Simulation summary

compound	symmetry	case	functional	remark	result	measured
bcc Mo	-	-	DFT-r2SCAN	-	near-Fermi-level density of states (DOS, window half-width ≈ 0.2 eV) 0.570 states/eV per atom; average v_F 8.417 10⁵ m/s	-
InTiAlP3	P3m1	-	RPBE	-	near-Fermi-level density of states (DOS, window half-width ≈ 0.2 eV) 0.418 states/eV per atom; near-E_F spin polarization 71.19 %; largest single-site spin moment (m_max) 0.606 μ_B	-
fcc Pd	-	-	DFT-PBEsol	-	near-Fermi-level density of states (DOS, window half-width ≈ 0.2 eV) 2.121 states/eV per atom; average v_F 2.953 10⁵ m/s; Voigt–Reuss–Hill shear modulus 53.06 GPa; Hill Young's modulus E_H 146.4 GPa; C11 244.9 GPa; C12 182.8 GPa	shear modulus = 46 GPa, Young's modulus = 117 GPa (cold worked), C11 = 224 GPa (fcc), C12 = 176.04 GPa (single crystal, 300 K)
B2 AuZn	Pm-3m	-	DFT-r2SCAN	-	near-Fermi-level density of states (DOS, window half-width ≈ 0.2 eV) 0.222 states/eV per atom; average v_F 15.91 10⁵ m/s; direction-averaged Drude plasma frequency 9.729 eV; ρ_0λ averaged over transport directions 8.199 10⁻¹⁶ Ω m²	-
Ti3Sb	Pm-3n	-	MS2	-	near-Fermi-level density of states (DOS, window half-width ≈ 0.2 eV) 1.561 states/eV per atom	-
hcp Re	P63/mmc	-	AM05	-	near-Fermi-level density of states (DOS, window half-width ≈ 0.2 eV) 0.849 states/eV per atom; average v_F 5.481 10⁵ m/s	-
AgTi	#141	-	DFT-r2SCAN	-	near-Fermi-level density of states (DOS, window half-width ≈ 0.2 eV) 0.588 states/eV per atom; average v_F 4.132 10⁵ m/s; near-E_F spin polarization -0.16 %; largest single-site spin moment (m_max) 1.277 μ_B	-
Mo3ZrN4	#187	-	DFT (LDA)	-	near-Fermi-level density of states (DOS, window half-width ≈ 0.2 eV) 0.443 states/eV per atom	-
LaCu2	#191	-	DFT-r2SCAN	-	near-Fermi-level density of states (DOS, window half-width ≈ 0.2 eV) 0.585 states/eV per atom; average v_F 5.694 10⁵ m/s; Voigt–Reuss–Hill shear modulus 16.89 GPa; Hill Young's modulus E_H 47.01 GPa; C11 108.7 GPa; C12 81.75 GPa	-
Ti	#225	at a pressure of 12 GPa	DFT-PBEsol	-	near-Fermi-level density of states (DOS, window half-width ≈ 0.2 eV) 1.472 states/eV per atom; average v_F 3.999 10⁵ m/s; direction-averaged Drude plasma frequency 6.675 eV; ρ_0λ averaged over transport directions 4.789 10⁻¹⁶ Ω m²	Ti (P63/mmc) at ambient pressure: plasma energy = 2.52 eV (Drude fit by eye to infrared optical constants)
AgCuAl	P3m1	-	LDA+SOC	-	near-Fermi-level density of states (DOS, window half-width ≈ 0.2 eV) 0.318 states/eV per atom; average v_F 8.967 10⁵ m/s	-
TiAgAl	#107	-	DFT-PBE	-	near-Fermi-level density of states (DOS, window half-width ≈ 0.2 eV) 0.508 states/eV per atom; average v_F 3.751 10⁵ m/s	-
TaIr2Al	#123	-	DFT-PBE	-	near-Fermi-level density of states (DOS, window half-width ≈ 0.2 eV) 0.416 states/eV per atom; average v_F 7.137 10⁵ m/s	-
RbO2	#139	-	PBE+D3	-	near-Fermi-level density of states (DOS, window half-width ≈ 0.2 eV) 2.058 states/eV per atom; average v_F 0.892 10⁵ m/s; Voigt–Reuss–Hill shear modulus 7.25 GPa; Hill Young's modulus E_H 19.23 GPa; C11 29.25 GPa; C12 20.23 GPa	-
AgSn2	Fm-3m	-	DFT-PBE	doubtful	near-Fermi-level density of states (DOS, window half-width ≈ 0.2 eV) 0.570 states/eV per atom; average v_F 10.04 10⁵ m/s	-
TiAl3-type VPt3	-	-	WC	-	near-Fermi-level density of states (DOS, window half-width ≈ 0.2 eV) 0.931 states/eV per atom; average v_F 3.009 10⁵ m/s; near-E_F spin polarization 25.87 %; largest single-site spin moment (m_max) 0.460 μ_B	VPt3 (phase not stated): ordered moment = 1 μB (for V, 1.7 K, atomically ordered)
AuGa2	Fm-3m	on the lattice of AuAl2	WC	-	near-Fermi-level density of states (DOS, window half-width ≈ 0.2 eV) 0.287 states/eV per atom; average v_F 11.44 10⁵ m/s	-
CaF2-type PtGa2	-	-	DFT-r2SCAN	-	near-Fermi-level density of states (DOS, window half-width ≈ 0.2 eV) 0.351 states/eV per atom; average v_F 11.45 10⁵ m/s	-
hcp Sr	#194	-	DFT-r2SCAN	-	near-Fermi-level density of states (DOS, window half-width ≈ 0.2 eV) 1.266 states/eV per atom; average v_F 3.392 10⁵ m/s; direction-averaged Drude plasma frequency 2.876 eV; ab-plane unscreened plasma frequency 2.562 eV; free-carrier plasma energy in the c direction 3.419 eV; ρ_0λ averaged over transport directions 28.29 10⁻¹⁶ Ω m²	-
rock-salt ScAs	Fm-3m	-	DFT-PBEsol	-	near-Fermi-level density of states (DOS, window half-width ≈ 0.2 eV) 0.138 states/eV per atom; direction-averaged Drude plasma frequency 3.159 eV; ρ_0λ averaged over transport directions 36.82 10⁻¹⁶ Ω m²	-
WSiC2	P3m1	-	PBE+SOC	-	near-Fermi-level density of states (DOS, window half-width ≈ 0.2 eV) 0.324 states/eV per atom	-
ordered Ta0.4Nb0.6P	#12	-	DFT (LDA)	-	near-Fermi-level density of states (DOS, window half-width ≈ 0.2 eV) 0.665 states/eV per atom	-
Ge2SiC	#115	(001)-plane biaxial strain: +1.5%	r2SCAN+rVV10	-	near-Fermi-level density of states (DOS, window half-width ≈ 0.2 eV) 0.041 states/eV per atom; E(ε) − E(0) 4.988 meV/atom; average in-plane normal stress (+ tensile, − compressive) 3.184 GPa	-
L11 PtCu	#166	(10-10) surface plane, 3.9 Å slab	DFT-PBE	-	near-Fermi-level density of states (DOS, window half-width ≈ 0.2 eV) 0.874 states/eV per atom	-